First-principles data

Calculations on monoclinic Co3Cr(PO4)4 (space group No. 6) with r2SCAN+U yield an elastic constant (C44) of 62.9 GPa, an elastic constant (C55) of 57.7 GPa, an elastic constant (C66) of 54.5 GPa, an elastic constant (C15) of 0.8 GPa, an elastic constant (C25) of 4.1 GPa and an elastic constant (C35) of -0.9 GPa.
As measured, MnAuSb (F-43m) has an ordered moment of 4.2 μB (for Mn). Calculations on cubic MnAuSb (space group No. 216) with DFT-r2SCAN yield a largest spin moment within a sphere of 4.35 μB.
With DFT-r2SCAN, we obtain for interstitial H in Rh2InGa (space group Fm-3m) a binding energy of one added H atom of -0.80 eV, a volume that one added H atom takes up of 4.2 Å³ and a change of the cell's net moment with one H atom added of 0.00 μB.
Calculations on hexagonal KTl (space group No. 194) with DFT-r2SCAN yield a nearest neighbours (Tl–Tl) of 3.10 Å and a nearest neighbours (K–Tl) of 3.68 Å.
With vdW-DF3-opt2, we obtain for monoclinic KTa2RuSe3 (space group No. 11) a volume of 22.9 Å³ per atom.
With DFT-r2SCAN, we obtain for cubic Li2YTl (space group No. 225) a states at the Fermi level of 0.20 per eV per atom.
Calculations on trigonal MgI2 (space group No. 164) with r2SCAN+rVV10 yield a layer electron affinity of 2.47 eV, a layer thickness between outermost nuclei of 3.34 Å, a layer strain when freed of 0.0 %, a layer spacing in the crystal of 6.88 Å and a shortest contact between layers of 4.28 Å.
Calculations on monoclinic SrMn6O12 (space group No. 12) with r2SCAN+U shifted to the HSE06 gap yield a computed onset above band gap of 0.18 eV, an onset of direct absorption at 10 per μm of 1.89 eV, a direct absorption at 589 nm of 7.1 per μm and an efficiency of an ideal solar cell 0.5 μm thick by direct absorption of 23.9 %.
Calculations on Fr2ZrW3O12 (space group C2) with r2SCAN+U yield a volume of 16.1 Å³ per atom.
With DFT-r2SCAN, we obtain for ZrTi2AuC (space group P4/mmm) a unscreened plasma energy of free electrons of 2.75 eV, a least unscreened plasma energy over polarisations of 2.66 eV, a lowest plasmon of 14.36 eV, a sunlight absorbed by an opaque piece of 50 %, a daylight through a 10 nm film of 21 % and a width of hyperbolic range of 0.00 eV.
In the lab, unstrained NiP2 (C2/c) shows a volume of 14.59 Å³/atom (diffraction). With PET-OMat-S (machine-learned potential), we obtain for monoclinic NiP2 (-1.5% biaxial strain in the (010) plane) a volume of 14.6 Å³ per atom.
With DFT (LDA), we obtain for rhombohedral ZnPbO3 (space group No. 155) a bulk modulus of 160 GPa.